Computed values

Q: What does TPSS give for magnesite (MgCO3) in No. 167 (ε_biax = +1% in the (0001) plane)?
A: The conduction-band effective mass is 1.18 m₀.

Q: What does r2SCAN give for rock-salt BaTe in Fm-3m (+1% biaxial strain in the (001) plane) (remark: doubtful)?
A: The conduction-band effective mass is 0.39 m₀.

Task: estimate the WC result for GeSi3 in P3m1 (+1.6% biaxial strain in the (0001) plane) (remark: doubtful).
Answer: conduction-band effective mass 0.12 m₀

Q: What does PW91 give for wurtzite CdS in P63mc (at 6 GPa)?
A: The conduction-band effective mass is 0.14 m₀.
Experimentally, CdS (P63mc) at ambient pressure has an electron mass of 0.21 m_e (average weighted mass).

Q: What does PBEsol give for wurtzite AlN in P63mc?
A: The conduction-band effective mass is 0.30 m₀.

Task: estimate the r2SCAN result for rhombohedral CaCN2 in No. 166 (pressure: 4 GPa).
Answer: conduction-band effective mass 0.59 m₀

Task: estimate the LDA result for cubic BAs in F-43m (+1.5% biaxial strain in the (001) plane).
Answer: conduction-band effective mass 0.29 m₀

Task: estimate the AM05 result for cassiterite (SnO2).
Answer: conduction-band effective mass 0.19 m₀
As measured, it has an electron mass of 0.3 m_e (density-of-states).

Task: estimate the PBEsol result for cubic perovskite BaSnO3 (pressure: 5 GPa).
Answer: conduction-band effective mass 0.18 m₀
Experimentally, BaSnO3 (cubic perovskite, Pm-3m) has an electron mass of 0.19 m_e (doped, film, 300 K, FTIR free carrier absorption with Hall carrier concentration).

Task: estimate the vdW-DF result for rhombohedral Sr2LaRuO6 in No. 148 (ε_biax = -1.5% in the (11-20) plane) (remark: doubtful).
Answer: conduction-band effective mass 0.81 m₀

Task: estimate the r2SCAN+rVV10 result for trigonal SrCa2H6 in No. 164.
Answer: conduction-band effective mass 0.54 m₀

Q: What does r2SCAN give for fluorite CdF2 (ε_biax = +1.6% in the (001) plane)?
A: The conduction-band effective mass is 0.40 m₀.
When unstrained CdF2 (Fm-3m) is measured, the electron mass is 0.4 m_e.

Task: estimate the r2SCAN+D3(BJ) result for KCl.
Answer: conduction-band effective mass 0.45 m₀
As measured, it has an electron mass of 0.922 m_e (polaron mass, low temperature, cyclotron resonance).

Q: What does BLYP give for ScAlN2 in R3m (-1.6% uniaxial strain along [1-100]) (remark: doubtful: the k-points may have missed a band edge, or a crossing of bands)?
A: The conduction-band effective mass is 1.82 m₀.

Q: What does r2SCAN give for tetragonal BaMgGeS4 in No. 82?
A: The conduction-band effective mass is 0.54 m₀.

Task: estimate the PBE+D3(BJ) result for trigonal ZnSiN2 in No. 156 (ε_biax = -1% in the (0001) plane).
Answer: conduction-band effective mass 0.30 m₀